DFT results

| Formula | Symmetry | Case | Theory | Result | measured |
|---|---|---|---|---|---|
| rhombohedral germanium telluride | - | +0.8% (0001) biaxial strain | PBE | hole eff. mass (directional harmonic avg.) 0.237 m_0 | GeTe (R3m): hole mass 0.3 m_e (2e+20 carriers per cm³, density-of-states) |
| cubic Li-Cu-Al compound LiCu2Al | Fm-3m | - | r2SCAN | width of the photon-energy interval showing hyperbolic behaviour 0.00 eV; CIELAB chroma 30; L* value 84; a* 9; b* component in CIE L*a*b* color space 29; lowest plasma energy ħω_p over all polarisations 8.74 eV | - |
| tetragonal Cs2CdF4 (cesium cadmium fluoride) | I4/mmm | - | r2SCAN | E_f -2.78 eV/atom | - |
| Na2HgSn | Cmcm | - | r2SCAN+rVV10 | E_f -0.25 eV/atom | - |
| CoZn | P63/mmc | - | PET-OMat-S (machine-learned potential) | Hill-averaged shear modulus G_H 48.41 GPa; Young's modulus (Voigt–Reuss–Hill average) 130.0 GPa; elastic constant C11 204.6 GPa; elastic constant C12 128.1 GPa; elastic constant C13 86.53 GPa; elastic constant C33 232.1 GPa | - |
| rhombohedral RbCu2Si (rubidium copper silicide) | R-3m | - | PBEsol | net spin moment 0.00 μ_B/atom | - |
| orthorhombic V3RuP4 (vanadium ruthenium phosphide) | Cmce | - | r2SCAN | E_f -0.80 eV/atom | - |
| rhombohedral ZrIBr | R-3m | - | r2SCAN+rVV10 | D_calc 5.92 g cm⁻³; signed distance to the hull of all other phases (positive above) 39 meV/atom; atomization energy per atom 4.21 eV/atom | - |
| rhombohedral silver metavanadate | R3c | - | r2SCAN | average volume per atom 11.2 Å³ per atom | AgVO3 (C2/c): volume 14.08 Å³/atom (diffraction) |
| monoclinic MgGa2I4 (magnesium gallium iodide) | C2/m | - | DD-r2SCANH with spin-orbit coupling | lowest direct band-to-band transition energy minus band gap in DD-r2SCANH 0.17 eV | - |
| B-doped diamond (C) grown at 1700 °C with a dopant concentration of 10^19.65 cm⁻³ | - | - | HSE (25% exact exchange, 33% in cubic BN) defect energies in mass action | base-10 logarithm of the hole concentration per cm³ 18.11; log10 concentration at the solubility limit (at./cm³) 19.82; supersaturation in energy terms -0.126 eV | - |
| PtRh2O4 | Fmmm | - | r2SCAN | average volume per atom 12.6 Å³ per atom | - |
| trigonal AlBaGeH | P3m1 | (11-20)-oriented surface | r2SCAN+rVV10 | surface IP 3.75 eV | - |
| monoclinic SnGeSb4Te8 | Cm | two-dimensional crystal, number of layers: 1 | PBE+D3(BJ) | energy of cleavage 0.48 J/m^2 | - |
| barium in Ga20In16N36 of thickness 8 nm | - | - | VASP (PBE+U) | defect energy level relative to the valence band maximum 1.021 eV; activation energy for electron capture 0.0597 eV; log₁₀ τ_SRH -9.36 s | - |
| monoclinic CdZnCl4 (cadmium zinc chloride) | C2/m | - | r2SCAN+rVV10 | average volume per atom 24.1 Å³ per atom | - |